Calculated properties

crystal & symmetry & system & theory & remark & result & experiment \\
\hline
rhombohedral Zn$_2$Mn$_3$O$_8$ & R$\bar{3}$m, rhombohedral & - & r²SCAN+U & the magnetic order is undecided & net magnetic moment μ 0.00 Bohr magnetons per atom & - \\
triclinic Cu$_4$Co$_5$O$_9$ & P1, triclinic & - & r²SCAN+U & - & calculated band gap E$_g$ 0.35 eV & - \\
hexagonal BaTcO$_3$ & P6$_3$/mmc, hexagonal & - & DFT-r2SCAN & - & ΔE$_f$ -2.31 eV atom⁻¹ & - \\
tetragonal TiRu$_3$ & I4/mmm, tetragonal & on the lattice of TiAl3 & DFT-PBEsol & - & density of states N(E) averaged over approximately E$_F$ ± 0.2 eV 1.343 states/eV per atom; average electron speed at the Fermi level 2.995 10⁵ m/s; Drude ħω_p (rms average over x, y and z) 5.277 eV; in-plane Drude plasma frequency 5.294 eV; intraband plasma energy for polarisation parallel to the c axis 5.242 eV; mean ρ$_0$ × λ over crystal directions 6.949 10⁻¹⁶ Ω m² & - \\
monoclinic Nb$_3$TeSe$_2$Cl$_3$ & Cm, monoclinic & - & r²SCAN+rVV10 & - & density ρ 5.60 g cm⁻³; energy relative to competing phases 34 meV per atom; cohesive energy 4.77 eV atom⁻¹ & - \\
Ge3Si & P-4m2 & +1.5% uniaxial strain along [001] & MS2 & - & mean atomic volume 22.2 Å^3/atom & - \\
hexagonal ordered TaAs$_{0.5}$P$_{0.5}$ & P$\bar{6}$m2, hexagonal & - & DFT-PBE & - & density of states N(E) averaged over approximately E$_F$ ± 0.2 eV 0.154 states/eV per atom; average electron speed at the Fermi level 3.783 10⁵ m/s & - \\
half-Heusler MgCuSn & - & - & DFT-r2SCAN & - & calculated band gap E$_g$ 0.00 eV & - \\
Pt2In3 & P-3m1 & - & DFT-PBEsol & - & density of states N(E) averaged over approximately E$_F$ ± 0.2 eV 0.225 states/eV per atom; Drude ħω_p (rms average over x, y and z) 5.263 eV; in-plane Drude plasma frequency 5.733 eV; intraband plasma energy for polarisation parallel to the c axis 4.167 eV; mean ρ$_0$ × λ over crystal directions 18.23 10⁻¹⁶ Ω m²; in-plane ρλ product 15.62 10⁻¹⁶ Ω m² & - \\
HfTa10O25 & P-4m2 & - & DFT-r2SCAN & - & density ρ 8.07 g cm⁻³; energy relative to competing phases 79 meV per atom; cohesive energy 7.36 eV atom⁻¹; DOS(E$_F$) 0.24 per eV per atom & - \\
α-B & R-3m & -2.4% biaxial strain in the (10-10) plane & PW91 & - & calculated E$_g$ (direct) 1.759 eV & B (amorphous): smallest direct gap = 2.08 eV (298 K, onset of direct absorption, tentative assignment, 0.37 um film, optical absorption) \\
Cr3Ir & Pm-3n & no spin & DFT-PBE & - & mean atomic volume 12.5 Å^3/atom & Cr3Ir (Pm-3n): volume = 12.85 Å³/atom (diffraction) \\
3R-copper aluminum oxide & - & - & DFT-PBEsol & - & lattice constant a 2.850 Å; cell length c 16.93 Å; density ρ 5.124 g cm⁻³; nearest-neighbor distance averaged over all atoms 1.868 Å; minimum first-shell coordination distance d$_{min}$ of Cu 1.855 Å; longest Cu bond length in the first coordination shell 1.855 Å & a = 2.863, c = 16.979 Å (diffraction), density = 5.06 g/cm³ (delafossite) \\
SiGe & Pmma & - & DFT-PBEsol & - & aggregate shear-wave velocity V$_S$ 3.777 km s⁻¹; Debye temperature derived from elastic moduli 448.9 K & - \\
orthorhombic tin(II) chloride fluoride & Pnma, orthorhombic & - & DFT-r2SCAN & - & ΔE$_f$ -1.80 eV atom⁻¹ & - \\
tetragonal BaPd$_2$P$_2$ & P4/mmm, tetragonal & barium-site lanthanum, 12.5% La & DFT-PBE & - & lattice constant a 4.280 Å; cell length c 5.648 Å; ⟨d$_{NN}$⟩ (dopant site, 16-fold coordination) 3.405 Å; change in cell volume per atom -1.681 % & - \\
rhombohedral ordered In$_{0.5}$Ga$_{0.5}$Se & R3m, rhombohedral & 2D form, 3 layers & DFT-r2SCAN & doubtful: it includes the strain energy of another functional's geometry & energy of cleavage 0.03 J m-2 & - \\
monoclinic ZnGeAsP & Cc, monoclinic & - & a calculation of effective masses (r²SCAN on HSE06's structure, without spin-orbit coupling) & - & lowest hole effective mass in any crystal direction 0.28 m_e; m$_h$* along the heaviest direction 0.40 m_e; vertical energy spacing from the valence band edge to the next band below 0.12 eV; smallest vertical gap to the next band up among states near the conduction band edge 0.00 eV; smallest energy separation to the next band among states near the valence band maximum 0.07 eV; average effective mass of the heavier carrier (r2SCAN) 0.35 m_e & - \\
orthorhombic ordered Sn$_{0.25}$Si$_{0.75}$O$_2$ & Immm, orthorhombic & - & DFT-PBEsol & - & mean electronic dielectric constant ε$_∞$ 3.732; n$_∞$ (orientational average) 1.932 & - \\
cubic BaAl$_2$ & Fd$\bar{3}$m, cubic & - & DFT-r2SCAN & - & mean atomic volume 25.6 Å^3/atom & - \\
triclinic Cu$_6$W$_5$S$_{10}$I$_6$ & P1, triclinic & - & r²SCAN+rVV10 & - & density ρ 6.52 g cm⁻³; energy relative to competing phases 30 meV per atom; cohesive energy 4.50 eV atom⁻¹ & - \\
monoclinic PbThO$_3$ & C2/m, monoclinic & no spin & r²SCAN+rVV10 & - & density ρ 9.45 g cm⁻³; cohesive energy 6.53 eV atom⁻¹ & - \\
orthorhombic NbMoSe$_4$ & Pmmn, orthorhombic & - & PBE+D3(BJ) & - & ΔE$_f$ -0.76 eV atom⁻¹ & - \\
rock-salt NaCl & Fm-3m & at 4 GPa & PET-MAD-S 1.6 (machine-learned potential) & - & mean atomic volume 19.6 Å^3/atom & NaCl (Fm-3m) at ambient pressure: volume = 22.43 Å³/atom (298 K, diffraction) \\